Computed values

Q: What does r2SCAN+rVV10 give for RbKZrTe3 (C2/m)?
A: The K_0 is 27 GPa.

Task: estimate the SevenNet-0 (machine-learned potential) result for Sn6SiO8 (F-43m).
Answer: K_0 25 GPa

Task: estimate the r2SCAN result for PtS2 (Pnma).
Answer: K_0 88 GPa

Q: What does r2SCAN give for Ca4MgIn5 (P4/mmm)?
A: The K_0 is 39 GPa.

Q: What does r2SCAN give for Sr3GaAlGe2 (Imm2)?
A: The K_0 is 45 GPa.

Task: estimate the PBEsol result for LiTiCoSn (F-43m).
Answer: K_0 134 GPa

Q: What does r2SCAN give for Ba2Zn4Sn3Bi (P-4m2)?
A: The K_0 is 49 GPa.

Task: estimate the Stillinger-Weber (force field) result for Cd3Zn4Te7 (R3m).
Answer: K_0 49 GPa

Q: What does r2SCAN give for MgPtIrO6 (P-31c)?
A: The K_0 is 132 GPa.

Task: estimate the PBEsol result for Ag3TaSe2Te2 (Cmm2).
Answer: K_0 25 GPa

Q: What does r2SCAN give for AgCrSe2 (R-3m)?
A: The K_0 is 63 GPa.
In experiments on AgCrSe2 (R3m), the bulk modulus is 57.8 GPa (roughly, at room temperature, from ultrasonic speeds of sound).

Task: estimate the r2SCAN result for AgHfTeO6 (C2/c).
Answer: K_0 82 GPa

Q: What does r2SCAN give for Li3NbO4 (P4122)?
A: The K_0 is 99 GPa.

Task: estimate the PBEsol result for ordered CsZnSb0.5P0.5 (P-6m2).
Answer: K_0 31 GPa

Q: What does r2SCAN give for Ti2Nb3Mo2 (C2/m)?
A: The K_0 is 173 GPa.

Q: What does PET-OMAD-S (machine-learned potential) give for PtPd2Al (I4/mcm)?
A: The K_0 is 191 GPa.